Task: estimate the r2SCAN meta-GGA result for Pt4GaAl3 (space group R3).
Answer: imaginary dielectric function ε2 (interband only) at 0.5 eV 8.5, imaginary dielectric function ε2 (interband only) at 0.75 eV 5.3, imaginary dielectric function ε2 (interband only) at 1 eV 18, imaginary dielectric function ε2 (interband only) at 1.25 eV 50, imaginary dielectric function ε2 (interband only) at 1.5 eV 42 and imaginary dielectric function ε2 (interband only) at 2 eV 18

Task: estimate the r2SCAN meta-GGA result for CdO4SnZn2 (space group P2/m, monoclinic).
Answer: 50th-percentile optical transition energy 4.580 eV

Task: estimate the r2SCAN+rVV10 result for Au2BaP (space group I-4m2, tetragonal).
Answer: reflectance at 450 nm 47 %, reflectance at 550 nm 34 %, reflectance at 633 nm 27 % and reflectance at 650 nm 27 %

Task: estimate the r2SCAN meta-GGA result for LuMo6Se8 (space group R-3, rhombohedral).
Answer: mean Lu Bader volume 15.7 Å³, mean Mo Bader volume 14.1 Å³ and mean Se Bader volume 25.6 Å³

Q: What does HSE06 hybrid DFT give for scheelite thulium orthovanadate (remark: 4f levels left out)?
A: The calculated E_gap is 4.23 eV.
As measured, TmVO4 (I41/amd) has a band gap of 3.7 eV (optical measurement).

Q: What does r2SCAN meta-GGA give for Ca2Ga4Rh5 (space group Fmmm, orthorhombic)?
A: The plasma frequency is 2.98 eV, the root-mean-square Fermi velocity is 3.31 ×10⁵ m/s, the product of electrical resistivity ρ and carrier mean free path λ is 20.9 ×10⁻¹⁶ Ω m², the lowest plasma frequency ωp is 2.09 eV, the largest principal plasma frequency is 3.99 eV and the product of resistivity and electron mean free path along the most favourable axis is 13.2 ×10⁻¹⁶ Ω m².

Task: estimate the r2SCAN meta-GGA result for AmO9Sb3 (space group Cmcm, orthorhombic).
Answer: mean Bader charge on americium atoms 2.25 e, mean Bader charge on antimony atoms 3.11 e and mean Bader charge on oxygen atoms -1.29 e

Task: estimate the r2SCAN+rVV10 result for a (010)-oriented FeRbS2 surface (space group Immm, orthorhombic) (terminated by S over Rb2Fe2S2, from the bulk band edges).
Answer: surface electron affinity χ 3.85 eV

Task: estimate the r2SCAN+U+rVV10 result for Br2I4NiTl2 (space group C2/m, monoclinic).
Answer: atomic volume 33.4 A^3/atom

Task: estimate the r2SCAN meta-GGA result for AuMg2SiSr (space group I4mm, tetragonal).
Answer: Re(ε) at 633 nm 6.7 and imaginary part of the relative permittivity at 633 nm 22

Task: estimate the r2SCAN meta-GGA result for Co8MgNb3 (space group P3m1, trigonal).
Answer: atomic volume 13.0 A^3/atom

Task: estimate the HSE06 hybrid DFT result for CeAuO (space group P4/nmm).
Answer: max abs(m) in Ce atomic spheres 0.90 Bohr magnetons

Task: estimate the r2SCAN meta-GGA result for Ag4AlGa2 (space group P-1, triclinic).
Answer: E_f 0.03 eV per atom

Q: What does r2SCAN+rVV10 give for I6PaTl (space group C2/m, monoclinic)?
A: The calculated monolayer energy gap is 1.63 eV, the calculated minimum direct band gap of the monolayer is 1.63 eV and the calculated energy gap of an isolated layer including spin–orbit effects is 1.43 eV.

Task: estimate the r2SCAN+rVV10 result for Pm-3m BaZrO3(110) on P63/m Ba4Ta2O9(10-10).
Answer: interfacial work of separation 0.711 J/m2, shortest nearest-neighbour distance across the interface 2.54 Å and interface dipole potential step ΔV 0.574 eV

Task: estimate the HSE06 hybrid DFT result for the inner-shell 2p3/2 electrons of Si atoms in hexagonal yttrium disilicide.
Answer: Fermi-level-referenced binding energy (BE) 99.25 eV